Calculated properties

Task: estimate the hybrid DFT (HSE06) result for Zn4TeSe3 (R3m).
Answer: formation energy -0.79 eV per atom

Q: What does SevenNet-l3i5 (machine-learned potential) give for Zn3AgRh2 (Cmmm, no. 65)?
A: The formation energy is -0.34 eV per atom.

Task: estimate the DFT (r2SCAN) result for Ru2NbTb (Fm-3m, no. 225).
Answer: formation energy -0.32 eV per atom

Task: estimate the r²SCAN+rVV10 result for MoSnTa2S6Se2 (Pm, no. 6) (1 + 1 superlattice).
Answer: formation energy -0.81 eV per atom

Q: What does vdW-DF-cx give for Lu2AuZn (Pm) (remark: doubtful: it includes the strain energy of another functional's geometry)?
A: The formation energy is -0.58 eV per atom.

Q: What does MS-B86bl give for VSnS4 (P-3m1, no. 164) (remark: doubtful: it includes the strain energy of another functional's geometry)?
A: The formation energy is -0.47 eV per atom.

Q: What does DFT (r2SCAN) give for AlCoB4 (Cmmm, no. 65)?
A: The formation energy is 0.04 eV per atom.

Q: What does DFT (r2SCAN) give for ZnRhCoV (P4mm, no. 99)?
A: The formation energy is -0.31 eV per atom.

Q: What does GAM give for Al3Ga2As3Sb2 (I-4m2, no. 119) (remark: doubtful: it includes the strain energy of another functional's geometry)?
A: The formation energy is 0.11 eV per atom.

Q: What does r²SCAN+rVV10 give for Bi4I (C2/m, no. 12)?
A: The formation energy is -0.12 eV per atom.

Task: estimate the r²SCAN+U result for FeMn2Li3O6 (C2/m, no. 12).
Answer: formation energy -2.06 eV per atom

Task: estimate the SevenNet-0 (machine-learned potential) result for MnCoY2CSi2 (Cm, no. 8).
Answer: formation energy -0.70 eV per atom

Q: What does DFT (r2SCAN) give for GaCoRh2 (P4/mmm, no. 123)?
A: The formation energy is -0.39 eV per atom.

Q: What does vdW-DF3-opt2 give for NaB15 (Imma, no. 74)?
A: The formation energy is -0.06 eV per atom.

Task: estimate the DFT (PBEsol) result for Ir3Hf2Mg (P4/mmm, no. 123).
Answer: formation energy -0.76 eV per atom

Q: What does r²SCAN+D3(BJ) give for Zr2WMoS8 (P3m1, no. 156)?
A: The formation energy is -1.25 eV per atom.

Q: What does MACE-MPA-0 (machine-learned potential) give for Cd2Mg5Ba (Immm, no. 71)?
A: The formation energy is -0.13 eV per atom.

Q: What does r²SCAN+rVV10 give for Na6P4O10·4H2O (P-1, no. 2)?
A: The formation energy is -1.80 eV per atom.

Q: What does DFT (PBEsol) give for Hg3CdMgTe5 (R3m, no. 160)?
A: The formation energy is -0.32 eV per atom.

Task: estimate the DFT (r2SCAN) result for ZnMg3CdS2Te3 (Cm, no. 8).
Answer: formation energy -0.99 eV per atom

Task: estimate the DFT (r2SCAN) result for CdHgSbP3 (P41, no. 76).
Answer: formation energy -0.01 eV per atom

Q: What does hybrid DFT (HSE06) give for Y2HfInN (P4/mmm) (remark: doubtful: it includes the strain energy of another functional's geometry)?
A: The formation energy is -0.96 eV per atom.

Task: estimate the DFT (r2SCAN) result for Ag2SiTeSe2 (Cmc21).
Answer: formation energy -0.24 eV per atom

Task: estimate the DFT (r2SCAN) result for Be4BC2 (R-3m, no. 166).
Answer: formation energy -0.10 eV per atom

Q: What does SCAN give for ScYN2 (Cmmm, no. 65) (remark: doubtful: it includes the strain energy of another functional's geometry)?
A: The formation energy is -2.06 eV per atom.

Q: What does DFT (LDA) give for Ni2PtIrSi2 (P4mm, no. 99)?
A: The formation energy is -0.64 eV per atom.

Task: estimate the WC result for SnPt2Ca2 (Immm, no. 71) (remark: doubtful: it includes the strain energy of another functional's geometry).
Answer: formation energy -0.94 eV per atom

Task: estimate the hybrid DFT (HSE06) result for TiSn2Se6 (C2/m, no. 12) (remark: doubtful: it includes the strain energy of another functional's geometry).
Answer: formation energy -0.59 eV per atom

Task: estimate the DFT (r2SCAN) result for HfSrN2 (I-42d, no. 122).
Answer: formation energy -1.54 eV per atom

Task: estimate the DFT (r2SCAN) result for GaZn5Ag6 (Cmmm, no. 65).
Answer: formation energy -0.01 eV per atom

Q: What does DFT (LDA) give for GaNiIr2Ti3Si2 (Amm2, no. 38)?
A: The formation energy is -0.84 eV per atom.

Task: estimate the DFT (r2SCAN) result for In2S3 (R-3).
Answer: formation energy -0.73 eV per atom
In the lab, In2S3 (I41/amd) shows a formation enthalpy of -360 kJ/mol (298 K, thermochemical tables).